According to r2SCAN, CaAgSn (space group P-6m2) has a distance to the convex hull of 0.0 meV per atom, an atomization energy per atom of 3.30 eV/atom, a DOS at the Fermi level of 0.23 per eV per atom, a bare Sommerfeld coefficient of 1.59 mJ/(mol K²), a crystallographic density D_x of 6.01 g/cm³ and a SOC-corrected formation energy of -0.565 eV/atom.

According to r2SCAN, Ti3Co2In3 (space group P-62m) has a distance to the convex hull of 44 meV per atom, an atomization energy per atom of 4.12 eV/atom, a DOS at the Fermi level of 0.50 per eV per atom, a bare Sommerfeld coefficient of 9.52 mJ/(mol K²) and a crystallographic density D_x of 7.55 g/cm³.

At the r2SCAN level, the Ti-Cu-Au compound TiCu₂Au₃ (space group P4/mmm) shows a distance to the convex hull of 64 meV per atom, an atomization energy per atom of 3.99 eV/atom, a DOS at the Fermi level of 0.46 per eV per atom, a bare Sommerfeld coefficient of 6.48 mJ/(mol K²), a crystallographic density D_x of 13.83 g/cm³ and a SOC-corrected formation energy of -0.223 eV/atom.

At the r2SCAN level, the Ti-Nb-Mo compound Ti₈NbMo₂ (space group C2/m) shows a distance to the convex hull of 52 meV per atom, an atomization energy per atom of 5.01 eV/atom, a DOS at the Fermi level of 1.35 per eV per atom, a bare Sommerfeld coefficient of 34.9 mJ/(mol K²) and a crystallographic density D_x of 5.97 g/cm³.

According to r2SCAN+rVV10, La₆Mg₂ON (space group Fm3̄m) has a distance to the convex hull of 0.0 meV per atom, an atomization energy per atom of 4.71 eV/atom, a DOS at the Fermi level of 0.78 per eV per atom, a bare Sommerfeld coefficient of 18.3 mJ/(mol K²) and a crystallographic density D_x of 5.61 g/cm³.

According to r2SCAN, the La-Ir-Al compound LaIr₂Al₉ (space group I4₁/amd) has a distance to the convex hull of 20 meV per atom, an atomization energy per atom of 4.85 eV/atom, a DOS at the Fermi level of 0.38 per eV per atom, a bare Sommerfeld coefficient of 10.7 mJ/(mol K²), a crystallographic density D_x of 6.35 g/cm³ and a SOC-corrected formation energy of -0.637 eV/atom.

According to r2SCAN, the lanthanum cobalt iridium phosphide La₂Co₃IrP₄ (space group P4̄m2) has a distance to the convex hull of 54 meV per atom, an atomization energy per atom of 5.26 eV/atom, a DOS at the Fermi level of 0.47 per eV per atom, a bare Sommerfeld coefficient of 11.0 mJ/(mol K²), a crystallographic density D_x of 8.25 g/cm³ and a SOC-corrected formation energy of -0.989 eV/atom.

At the r2SCAN level, Sc3Zr3MnSb2 (space group P-62m) shows a distance to the convex hull of 43 meV per atom, an atomization energy per atom of 4.73 eV/atom, a DOS at the Fermi level of 0.90 per eV per atom, a bare Sommerfeld coefficient of 19.08 mJ/(mol K²), a crystallographic density D_x of 5.79 g/cm³ and a SOC-corrected formation energy of -0.566 eV/atom.

According to r2SCAN, the Sc-Mg-Pd-Ga compound ScMgPd₄Ga₂ (space group P4/mmm) has a distance to the convex hull of 11 meV per atom, an atomization energy per atom of 4.26 eV/atom, a DOS at the Fermi level of 0.47 per eV per atom, a bare Sommerfeld coefficient of 8.80 mJ/(mol K²) and a crystallographic density D_x of 8.54 g/cm³.

At the r2SCAN level, the titanium tungsten ruthenium boride TiW₂Ru₅B₂ (space group P4/mbm) shows a distance to the convex hull of 8 meV per atom, an atomization energy per atom of 6.81 eV/atom, a DOS at the Fermi level of 0.34 per eV per atom, a bare Sommerfeld coefficient of 8.0 mJ/(mol K²), a crystallographic density D_x of 12.45 g/cm³ and a SOC-corrected formation energy of -0.355 eV/atom.

At the r2SCAN level, BaIr2P2 (space group I4/mmm) shows a distance to the convex hull of 28 meV per atom, an atomization energy per atom of 5.59 eV/atom, a DOS at the Fermi level of 0.49 per eV per atom, a bare Sommerfeld coefficient of 5.75 mJ/(mol K²), a crystallographic density D_x of 9.70 g/cm³ and a SOC-corrected formation energy of -0.960 eV/atom.

According to r2SCAN, the Zr-V compound Zr₂V₁₇ (space group R3̄m) has a distance to the convex hull of 111 meV per atom, an atomization energy per atom of 4.67 eV/atom, a DOS at the Fermi level of 0.88 per eV per atom, a bare Sommerfeld coefficient of 39.5 mJ/(mol K²) and a crystallographic density D_x of 6.18 g/cm³.

According to r2SCAN, the Sc-Pt-Ag compound Sc₄Pt₂Ag₃ (space group P3̄m1) has a distance to the convex hull of 74 meV per atom, an atomization energy per atom of 4.70 eV/atom, a DOS at the Fermi level of 0.63 per eV per atom, a bare Sommerfeld coefficient of 13.32 mJ/(mol K²), a crystallographic density D_x of 8.74 g/cm³ and a SOC-corrected formation energy of -0.680 eV/atom.

At the r2SCAN level, the magnesium platinum zinc boride Mg₂Pt₅ZnB₂ (space group P4/mbm) shows a distance to the convex hull of 32 meV per atom, an atomization energy per atom of 5.17 eV/atom, a DOS at the Fermi level of 0.31 per eV per atom, a bare Sommerfeld coefficient of 7.3 mJ/(mol K²), a crystallographic density D_x of 13.63 g/cm³ and a SOC-corrected formation energy of -0.572 eV/atom.

According to r2SCAN, the La-Ni-Zn compound LaNi₄Zn (space group Cmmm) has a distance to the convex hull of 0.0 meV per atom, an atomization energy per atom of 4.31 eV/atom, a DOS at the Fermi level of 0.64 per eV per atom, a bare Sommerfeld coefficient of 9.06 mJ/(mol K²) and a crystallographic density D_x of 8.39 g/cm³.

According to r2SCAN, the Sc-Pd-Ga compound ScPdGa₄ (space group Cmcm) has a distance to the convex hull of 40 meV per atom, an atomization energy per atom of 3.77 eV/atom, a DOS at the Fermi level of 0.25 per eV per atom, a bare Sommerfeld coefficient of 3.60 mJ/(mol K²) and a crystallographic density D_x of 6.99 g/cm³.

At the r2SCAN level, orthorhombic CoTe2 (space group Pnnm) shows a distance to the convex hull of 0.0 meV per atom, an atomization energy per atom of 3.26 eV/atom, a DOS at the Fermi level of 0.25 per eV per atom, a bare Sommerfeld coefficient of 1.80 mJ/(mol K²), a crystallographic density D_x of 7.77 g/cm³ and a SOC-corrected formation energy of -0.160 eV/atom. In the lab, it shows a cohesive energy of 3.1 eV per atom (marcasite, atomization enthalpy at 298 K, emf cell), a Sommerfeld coefficient of 12.45 mJ/(mol K²) (below 7 K, from the heat capacity, on a single crystal), a density of 8 g/cm³ (marcasite, from X-ray cell) and a formation enthalpy of -19.5 kcal/mol, or -0.282 eV/atom (measured at 603-723 K, corrected to 298 K with estimated heat capacity change, emf cell).

According to r2SCAN, the Sc-Ga-Al compound Sc₂Ga₅Al (space group Pbam) has a distance to the convex hull of 0.0 meV per atom, an atomization energy per atom of 3.74 eV/atom, a DOS at the Fermi level of 0.40 per eV per atom, a bare Sommerfeld coefficient of 7.52 mJ/(mol K²) and a crystallographic density D_x of 5.73 g/cm³.

According to r2SCAN, the palladium rhodium selenide Pd₂RhSe₄ (space group P1̄) has a distance to the convex hull of 81 meV per atom, an atomization energy per atom of 3.76 eV/atom, a DOS at the Fermi level of 0.50 per eV per atom, a bare Sommerfeld coefficient of 8.19 mJ/(mol K²) and a crystallographic density D_x of 7.70 g/cm³.

According to r2SCAN+rVV10, AuGe₂Te₂ (space group C2/c) has a distance to the convex hull of 111 meV per atom, an atomization energy per atom of 3.34 eV/atom, a DOS at the Fermi level of 0.30 per eV per atom, a bare Sommerfeld coefficient of 3.55 mJ/(mol K²), a crystallographic density D_x of 7.73 g/cm³ and a SOC-corrected formation energy of 0.044 eV/atom.

According to r2SCAN, the Sr-Ca-Ag compound Sr₃Ca₄Ag₄ (space group Immm) has a distance to the convex hull of 42 meV per atom, an atomization energy per atom of 2.49 eV/atom, a DOS at the Fermi level of 0.72 per eV per atom, a bare Sommerfeld coefficient of 18.8 mJ/(mol K²) and a crystallographic density D_x of 3.90 g/cm³.

According to r2SCAN, the technetium phosphide Tc₃P (space group I4̄2m) has a distance to the convex hull of 0.0 meV per atom, an atomization energy per atom of 5.92 eV/atom, a DOS at the Fermi level of 0.64 per eV per atom, a bare Sommerfeld coefficient of 6.08 mJ/(mol K²) and a crystallographic density D_x of 9.95 g/cm³.

At the r2SCAN level, the dysprosium nickel boride Dy₃Ni₁₃B₂ (space group P6/mmm) shows a distance to the convex hull of 3 meV per atom, a DOS at the Fermi level of 0.51 per eV per atom, a bare Sommerfeld coefficient of 21.8 mJ/(mol K²), a crystallographic density D_x of 9.43 g/cm³ and a total magnetic moment without the 4f contribution of 0.00 μB per formula unit.

At the r2SCAN level, La5GaAl2 (space group I4/mcm) shows a distance to the convex hull of 33 meV per atom, an atomization energy per atom of 4.10 eV/atom, a DOS at the Fermi level of 0.82 per eV per atom, a bare Sommerfeld coefficient of 15.52 mJ/(mol K²) and a crystallographic density D_x of 5.64 g/cm³.